DFT results

r2SCAN+rVV10 predicts that FeGeOS (space group P4/nmm, #129) has a net magnetization of 0.98 μB per atom.
r²SCAN gives MgFe9Ga2 (space group P-3m1, #164) a net magnetization of 1.87 μB per atom.
SCAN gives MnPS3 (space group C2/m, #12) (remark: in its own antiferromagnetic order) a net magnetization of 0.00 μB per atom.
r²SCAN predicts that CeCuAl (space group P-62m) has a net magnetization of 0.35 μB per atom.
r2SCAN+rVV10 gives EuZn2Sb2 (space group P-3m1, #164) a net magnetization of 1.40 μB per atom. As measured, it has a saturation moment per atom of 1.44 μB (trigonal CaAl2Si2-type, single crystal, in a saturating field, 2 K, SQUID magnetometry).
r²SCAN gives Ti8Si2Sb (space group C2/m, #12) a net magnetization of 0.00 μB per atom.
r²SCAN gives Tl2Cu2SnS4 (space group Ibam, #72) a net magnetization of 0.00 μB per atom.
r²SCAN predicts that WFe3 (space group P4/mmm) has a net magnetization of 1.67 μB per atom.